Simulation summary

crystal, symmetry, case, experiment, functional, remark, result
BiTeCl (bismuth tellurochloride), P6_3mc, -, a = 4.241 Å, r2SCAN+D3(BJ), -, lattice constant a 4.261 Å; lattice constant c 12.62 Å; density 6.229 g/cm³; mean distance to the nearest neighbour 2.987 Å; mean spacing of the layers 6.308 Å
half-Heusler zirconium nickel tin, F-43m, -, a = 6.113 Å (diffraction), optB88-vdW, -, lattice constant a 6.140 Å
Cu2LiKBr4, I222, -, -, HSE06 hybrid DFT, -, lattice constant a 6.824 Å; lattice constant b 8.050 Å; lattice constant c 8.580 Å; density 3.472 g/cm³; mean distance to the nearest neighbour 2.472 Å
Si2CGe, Pmc2_1, "(100) biaxial strain, ε = -0.5%", -, r2SCAN meta-GGA, -, lattice constant a 3.447 Å; lattice constant b 6.062 Å; lattice constant c 5.695 Å; density 3.930 g/cm³; mean distance to the nearest neighbour 2.031 Å; shortest distance from C to its first shell of neighbours 1.910 Å
Rb2HfF4Cl2, C2/m, -, -, r2SCAN meta-GGA, doubtful: two programs disagree under PBEsol, lattice constant a 12.31 Å
TiHfN2S, I4mm, "(001) biaxial strain, ε = -0.5%", -, HSE06 hybrid DFT, -, lattice constant a 3.850 Å; lattice constant c 12.20 Å; density 5.260 g/cm³; mean distance to the nearest neighbour 2.082 Å; shortest distance from Ti to its first shell of neighbours 2.029 Å; longest distance from Ti to its first shell of neighbours 2.229 Å
Zn5Mg2S7, R3m, "point defect Ag_Mg (site 2 of 2), 1 out of 6", -, r2SCAN meta-GGA, -, lattice constant a 3.848 Å; lattice constant c 66.97 Å; mean distance from the doped site to its 4 nearest neighbours 2.486 Å; change in volume per atom 0.085 %
trigonal Se, P3221, -, "a = 4.36, c = 4.95 Å (gray, 298 K)", PBE0, -, lattice constant a 4.846 Å; lattice constant c 4.876 Å
PdMoV, P4/nmm, -, -, r2SCAN meta-GGA, -, lattice constant a 3.117 Å; lattice constant c 9.015 Å; density 9.602 g/cm³; mean distance to the nearest neighbour 2.614 Å
ScTi2Fe3, P4/mmm, "W substituting for Ti, 1 in 8", -, r2SCAN meta-GGA, -, lattice constant a 2.979 Å; lattice constant c 9.063 Å; mean distance from the doped site to its 8 nearest neighbours 2.519 Å; change in volume per atom 0.489 %
SnSi4Ge2C, Cm, -1.5% biaxial strain in the (001) plane, -, r2SCAN meta-GGA, -, lattice constant a 12.27 Å; lattice constant b 3.682 Å; lattice constant c 6.782 Å; density 4.268 g/cm³; mean distance to the nearest neighbour 2.179 Å; shortest distance from Sn to its first shell of neighbours 2.544 Å
Th2NAsO, P3m1, -, -, r2SCAN meta-GGA, -, lattice constant a 4.058 Å; lattice constant c 6.992 Å; density 9.475 g/cm³; mean distance to the nearest neighbour 2.509 Å; shortest distance from As to its first shell of neighbours 3.033 Å; longest distance from As to its first shell of neighbours 3.596 Å